Computed values

formula & symmetry & case & theory & volume [A^3/atom] & lab value \\
\hline
CaScCu4 & F-43m, #216 & - & r2SCAN & 15.8 & - \\
Ba2InSe4 & P21/m, #11 & - & r²SCAN+rVV10 & 31.1 & - \\
ilmenite NiTiO3 & - & - & r2SCAN & 10.0 & volume = 10.08 Å³/atom (diffraction) \\
Sr3Ti2ZrO9 & P-3m1, #164 & +2.4% biaxial strain in the (0001) plane & rigid-ion Morse (force field) & 13.2 & - \\
LiNiGa & P-3m1, #164 & - & r2SCAN & 12.1 & - \\
BaSr12 & I4/m, #87 & - & r2SCAN & 58.1 & - \\
LT-TiPtGe & - & -1.6% biaxial strain in the (001) plane & PET-OMat-S (machine-learned potential) & 17.7 & - \\
Ir3CuAl4 & P4/mmm, #123 & - & PBEsol & 13.2 & - \\
titanite-type CaAlSiO4F & - & - & r2SCAN & 10.8 & volume = 10.75 Å³/atom (diffraction) \\
Ta2MoN5 & C2/m, #12 & - & r2SCAN & 12.2 & - \\
Mo3V & Cmcm, #63 & - & PBEsol & 14.7 & - \\
Ni5CuGa4 & P4/mmm, #123 & - & r2SCAN & 11.7 & - \\
(V0.25Ga0.75)2O3 & R-3c, #167 & chemically disordered alloy & r²SCAN+U & 9.8 & - \\
K2PbSe2O8 & R-3m, #166 & - & r2SCAN & 15.3 & - \\
alpha-Li2O & - & +0.8% uniaxial strain along [110] & PBEsol+D3 & 7.9 & unstrained Li2O (Fm-3m): volume = 8.23 Å³/atom (diffraction) \\
V2Mn3CoPb2 & R3m & - & PBEsol & 13.6 & - \\